## Ti2P (P-62m, 81 atoms per cell, diffraction)
Experimental results
unit-cell volume: 1194 Å³

## LaCo2B2 (I4/mmm, Z = 2, 300 K, synchrotron powder XRD)
Experimental results
unit-cell volume: 133.1 Å³

## KAsF6 (R-3m, hexagonal axes, Z = 3, diffraction)
Experimental results
unit-cell volume: 338.7 Å³

## BaFBr (PbFCl type, P4/nmm, 6 atoms per cell)
Experimental results
unit-cell volume: 150.8 Å³

## K2Sn(AsS3)2 (P-3, 11 atoms per cell, single crystal, single-crystal X-ray diffraction)
Experimental results
unit-cell volume: 281.5 Å³

## Ca2Pd3Ga (Y2Rh3Ge type, R-3m, hexagonal axes, Z = 3, single crystal, 298 K, single-crystal X-ray diffraction)
Experimental results
unit-cell volume: 338 Å³

## TlBiP2S7 (P21/c, Z = 4, 273 K, diffraction)
Experimental results
unit-cell volume: 1060 Å³

## TlCrS2 (R3m, hexagonal axes, 12 atoms per cell)
Experimental results
unit-cell volume: 237.6 Å³

## Na6Mg2C4SO16 (Fd-3, Z = 8, diffraction)
Experimental results
unit-cell volume: 2686 Å³

## BiCrTeO6 (alloy, P-31c, 18 atoms per cell, powder X-ray diffraction)
Experimental results
unit-cell volume: 228.9 Å³

## KFe2S3 (Cmcm, Z = 4, powder)
Experimental results
unit-cell volume: 539.8 Å³

## TaFe2 (MgZn2 type (C14), P63/mmc, Z = 4)
Experimental results
unit-cell volume: 156.4 Å³

## MgSb2H2F14 (Pnma, Z = 4, diffraction)
Experimental results
unit-cell volume: 1074 Å³

## TaC (fcc, Fm-3m, Z = 4)
Experimental results
unit-cell volume: 88.72 Å³

## Ba5Re3BrO15 (P63cm, Z = 2, diffraction)
Experimental results
unit-cell volume: 811.4 Å³

## Bi2Se3 (R-3m, hexagonal axes, 15 atoms per cell, X-ray diffraction)
Experimental results
unit-cell volume: 425.8 Å³

## C (β-graphite (rhombohedral, 3R), R-3m, hexagonal axes, 6 atoms per cell)
Experimental results
unit-cell volume: 52.47 Å³

## RbCO2N4 (C2/c, Z = 8, 153 K, diffraction)
Experimental results
unit-cell volume: 891.2 Å³

## SbO2 (Pnna, 24 atoms per cell, diffraction)
Experimental results
unit-cell volume: 306.4 Å³

## C5H7BrO2Pd (P-1, Z = 2, 100 K, diffraction)
Experimental results
unit-cell volume: 362.9 Å³

## Cs2NaYF6 (cubic elpasolite, Fm-3m, Z = 4)
Experimental results
unit-cell volume: 742.7 Å³

## C2H2N3 (Pnma, 56 atoms per cell, 200 K, diffraction)
Experimental results
unit-cell volume: 661.1 Å³

## MnSe (β, zinc blende, F-43m, Z = 4, 298 K)
Experimental results
unit-cell volume: 205.6 Å³

## MnInNi2 (Fm-3m, Z = 4, diffraction)
Experimental results
unit-cell volume: 224.2 Å³